DFT results

According to r²SCAN, tetragonal AlAuAg₂ (P4/nmm) has a formation energy relative to the convex hull of 44 meV/atom, an E_coh per atom of 3.36 eV/atom, a total DOS at the Fermi energy of 0.25 per eV per atom, a bare electronic specific heat coefficient γ of 2.40 mJ/(mol K²), a density of 10.93 g/cc and a ΔEf with SOC of -0.178 eV/atom.
At the r²SCAN+rVV10 level, tetragonal TlAc₂CaN (P4/mmm) shows a formation energy relative to the convex hull of 0.0 meV/atom, an E_coh per atom of 4.29 eV/atom, a total DOS at the Fermi energy of 0.18 per eV per atom, a bare electronic specific heat coefficient γ of 2.20 mJ/(mol K²), a density of 8.40 g/cc and a ΔEf with SOC of -0.908 eV/atom.
According to r²SCAN, orthorhombic ordered Cs₀.₅Li₀.₅AmO₂ (Cmcm) has a formation energy relative to the convex hull of 0.0 meV/atom, an E_coh per atom of 4.91 eV/atom, a total DOS at the Fermi energy of 0.24 per eV per atom, a bare electronic specific heat coefficient γ of 2.24 mJ/(mol K²), a density of 8.74 g/cc and a ΔEf with SOC of -2.679 eV/atom.
At the r²SCAN level, cubic NiCu₃Se₄ (P-43m) shows a formation energy relative to the convex hull of 47 meV/atom, an E_coh per atom of 3.52 eV/atom, a total DOS at the Fermi energy of 0.79 per eV per atom, a bare electronic specific heat coefficient γ of 14.80 mJ/(mol K²) and a density of 5.89 g/cc.
According to r²SCAN+rVV10, harmonic, HgCdTeSe (R3m) (element: Hg) has an edge wavenumber ratio ν_high/ν_low for the first gap in the r2SCAN lattice vibration spectrum (1 in the absence of a gap) of 1.1, a zero-point vibrational energy (ZPVE) from the r2SCAN meta-GGA of 18.7 meV/atom, a r2SCAN vibrational entropy at 298 K of 198.8 J/(mol K), a centroid of the Hg-projected phonon DOS calculated with r2SCAN of 54 cm-1, a ⟨F⟩_Hg (r²SCAN) of 55 N/m and a one-dimensional root-mean-square displacement of mercury at 0 K from r2SCAN of 0.051 Å.
According to r²SCAN, NiPd4Zn3 (P4/mmm) has a formation energy relative to the convex hull of 37 meV/atom, an E_coh per atom of 3.63 eV/atom, a total DOS at the Fermi energy of 0.49 per eV per atom, a bare electronic specific heat coefficient γ of 9.20 mJ/(mol K²) and a density of 10.37 g/cc.
At the r²SCAN+U level, rhombohedral MnTiS₃O₁₂ (R3c) shows a vib. entropy (50 K) of 24 J/(mol K), a vib. entropy (100 K) of 82 J/(mol K), a vib. entropy (200 K) of 197 J/(mol K), a vib. entropy (298 K) of 292 J/(mol K), a vib. entropy (600 K) of 517 J/(mol K) and a vib. entropy (1000 K) of 711 J/(mol K).
According to r²SCAN, YCoIn4 (Pmma) has a formation energy relative to the convex hull of 104 meV/atom, an E_coh per atom of 3.33 eV/atom, a total DOS at the Fermi energy of 0.21 per eV per atom, a bare electronic specific heat coefficient γ of 3.00 mJ/(mol K²) and a density of 7.76 g/cc.
At the PBEsol+DMFT at 600 K with a fixed double counting, paramagnetic level, YCoC (P42/mmc) (double counting: fixed, bands: pbesol, kelvin: 600) shows a charge gap of the paramagnetic DMFT solution of 0.0 eV, a DMFT quasiparticle mass enhancement m*/mb of 2.17, an electronic specific heat coefficient γ per formula unit from dynamical mean-field theory of 18.3 mJ/(mol K²), a largest long-lived local moment of the paramagnet along a single axis from dynamical mean-field theory of 0.61 Bohr magnetons and a largest instantaneous local magnetic moment along one axis from DMFT of 1.52 Bohr magnetons. Measurements on YCoC (P42/mmc) find a band gap of 0 eV (a metal, no gap) and a Sommerfeld coefficient of 14.01 mJ/(mol K²).
At the r²SCAN level, BaPtSn2Si (I4mm) shows a formation energy relative to the convex hull of 48 meV/atom, an E_coh per atom of 4.46 eV/atom, a total DOS at the Fermi energy of 0.30 per eV per atom, a bare electronic specific heat coefficient γ of 3.55 mJ/(mol K²), a density of 8.13 g/cc and a ΔEf with SOC of -0.672 eV/atom.
At the PBEsol+DMFT level, orthorhombic CoRh₂Ru₂ (Immm) shows a Sommerfeld parameter γ of 23.050 mJ/(mol K²).
At the PBEsol, quasi-harmonic to first order, at constant pressure, with the electrons' part, if any level, orthorhombic CoReTb (Imma) shows a constant-pressure heat capacity at 300 K calculated with PBEsol of 75.0 J/(mol K).
According to r²SCAN+rVV10, orthorhombic GaY₃Te₂ (Immm) has a formation energy relative to the convex hull of 19 meV/atom, an E_coh per atom of 4.85 eV/atom, a total DOS at the Fermi energy of 0.25 per eV per atom, a bare electronic specific heat coefficient γ of 3.54 mJ/(mol K²), a density of 5.84 g/cc and a ΔEf with SOC of -1.331 eV/atom.
At the PBEsol+DMFT level, Co2CuIn2 (I4/mmm) (+1.2% uniaxial strain along [100]) shows a Sommerfeld parameter γ of 88.10 mJ/(mol K²).
According to r²SCAN, La2MgO2Se2 (P-4m2) has a vib. entropy (50 K) of 22.4 J/(mol K), a vib. entropy (100 K) of 70.7 J/(mol K), a vib. entropy (200 K) of 152.6 J/(mol K), a vib. entropy (298 K) of 212.1 J/(mol K), a vib. entropy (600 K) of 326.2 J/(mol K) and a vib. entropy (1000 K) of 413.7 J/(mol K).
At the r²SCAN+rVV10 level, orthorhombic BiCoLa₄Sb (Cmcm) shows a formation energy relative to the convex hull of 33 meV/atom, an E_coh per atom of 4.73 eV/atom, a total DOS at the Fermi energy of 0.73 per eV per atom, a bare electronic specific heat coefficient γ of 12.04 mJ/(mol K²), a density of 7.19 g/cc and a ΔEf with SOC of -0.826 eV/atom.
At the r²SCAN level, orthorhombic Ti₄LaN₆ (Cmcm) shows a formation energy relative to the convex hull of 7 meV/atom, an E_coh per atom of 6.42 eV/atom, a total DOS at the Fermi energy of 0.22 per eV per atom, a bare electronic specific heat coefficient γ of 5.6 mJ/(mol K²) and a density of 5.70 g/cc.
According to a learned potential, harmonic, on a structure that the potential relaxed and DFT didn't, rhombohedral Nb₂O₃F₃ (R-3m) has an ω_upper/ω_lower of the lowest phonon gap (MLIP, 1 if none) of 1, a zero-point energy from a machine-learned potential of 59.7 meV/atom and a MLIP vibrational entropy S_vib at 298 K of 168.0 J/(mol K).
At the r²SCAN level, tetragonal Pd₈W (I4/mmm) shows a formation energy relative to the convex hull of 0.0 meV/atom, an E_coh per atom of 4.64 eV/atom, a total DOS at the Fermi energy of 0.65 per eV per atom, a bare electronic specific heat coefficient γ of 13.86 mJ/(mol K²), a density of 12.86 g/cc and a ΔEf with SOC of -0.103 eV/atom.
According to r²SCAN, Ca3Al11 (Immm) has a formation energy relative to the convex hull of 14 meV/atom, an E_coh per atom of 3.49 eV/atom, a total DOS at the Fermi energy of 0.35 per eV per atom, a bare electronic specific heat coefficient γ of 11.6 mJ/(mol K²) and a density of 2.45 g/cc.
According to r²SCAN+rVV10, AlBaSiSrOxNy glass (Al:Ba:Si:Sr = 54:25:16:5, O:N = 88:12) (remark: a learned potential made the glass) has a vibrational entropy at 300 K of 2.21 k_B per atom and a zero-point energy of 81.6 meV/atom.
According to r²SCAN, hexagonal PdSr₂Si₃ (P6/mmm) has a formation energy relative to the convex hull of 0.0 meV/atom, an E_coh per atom of 4.32 eV/atom, a total DOS at the Fermi energy of 0.33 per eV per atom, a bare electronic specific heat coefficient γ of 4.62 mJ/(mol K²) and a density of 4.39 g/cc.
At the r²SCAN+rVV10, quasi-harmonic to first order, at constant pressure, with the electrons' part, if any level, chalcopyrite GaCuS₂ shows a CP (r²SCAN, T = 300 K) of 90.0 J/(mol K). Experiment gives it a heat capacity of 89.2 J/(mol K) (single crystal).
According to PBEsol, orthorhombic TaCu₃S₂Te₂ (Cmm2) has a lowest zone-center optical phonon frequency (negative if imaginary) of 66.39 cm-1, an average linear CTE at 300 K of 11.93 ppm/°C, a Grüneisen constant γ at 300 K of 0.857, an isobaric heat capacity at 300 K of 187.92 J/(mol K) and an entropy at 298.15 K of 280.56 J/(mol K).
According to r²SCAN, orthorhombic Pt₃Mg (Cmmm) has a formation energy relative to the convex hull of 54 meV/atom, an E_coh per atom of 5.26 eV/atom, a total DOS at the Fermi energy of 0.72 per eV per atom, a bare electronic specific heat coefficient γ of 6.76 mJ/(mol K²), a density of 16.59 g/cc and a ΔEf with SOC of -0.545 eV/atom. In the lab, Pt3Mg (Pm-3m) shows a formation enthalpy of -178 kJ/mol (powder, 298 K, solution calorimetry in tin).
According to r²SCAN, Ce4AmO10 (I4/mmm) has a formation energy relative to the convex hull of 8 meV/atom, an E_coh per atom of 6.69 eV/atom, a total DOS at the Fermi energy of 0.10 per eV per atom, a bare electronic specific heat coefficient γ of 3.5 mJ/(mol K²), a density of 8.01 g/cc and a ΔEf with SOC of -3.616 eV/atom.
At the r²SCAN+rVV10 level, orthorhombic MgSr₂As₂ (Cmc2₁) shows a CV at 50 K of 44.0 J/(mol K), a CV at 100 K of 86.5 J/(mol K), a CV at 200 K of 112.5 J/(mol K), a CV at 298 K of 119.0 J/(mol K), a CV at 600 K of 123.0 J/(mol K) and a CV at 1000 K of 124.0 J/(mol K).
At the r²SCAN level, Pt2AuZn5 (I4/mmm) shows a formation energy relative to the convex hull of 82 meV/atom, an E_coh per atom of 3.13 eV/atom, a total DOS at the Fermi energy of 0.29 per eV per atom, a bare electronic specific heat coefficient γ of 5.44 mJ/(mol K²), a density of 12.97 g/cc and a ΔEf with SOC of -0.344 eV/atom.
According to r²SCAN, tetragonal Al₄Pd₅Hf (P4/mmm) has a formation energy relative to the convex hull of 50 meV/atom, an E_coh per atom of 4.96 eV/atom, a total DOS at the Fermi energy of 0.42 per eV per atom, a bare electronic specific heat coefficient γ of 10.0 mJ/(mol K²), a density of 9.11 g/cc and a ΔEf with SOC of -0.837 eV/atom.
At the r²SCAN level, double perovskite Ba2ScNbO6 (Fm-3m) shows a CV at 50 K of 39 J/(mol K), a CV at 100 K of 98 J/(mol K), a CV at 200 K of 171 J/(mol K), a CV at 298 K of 205 J/(mol K), a CV at 600 K of 236 J/(mol K) and a CV at 1000 K of 244 J/(mol K).
At the r²SCAN level, trigonal RhSi₂O₁₃P₃ (P321) shows a CV at 50 K of 38 J/(mol K), a CV at 100 K of 103 J/(mol K), a CV at 200 K of 213 J/(mol K), a CV at 298 K of 285 J/(mol K), a CV at 600 K of 395 J/(mol K) and a CV at 1000 K of 441 J/(mol K).
According to r²SCAN, tetragonal PtMg₃Y₄ (P4/mmm) has a formation energy relative to the convex hull of 41 meV/atom, an E_coh per atom of 3.82 eV/atom, a total DOS at the Fermi energy of 0.69 per eV per atom, a bare electronic specific heat coefficient γ of 12.96 mJ/(mol K²), a density of 5.03 g/cc and a ΔEf with SOC of -0.404 eV/atom.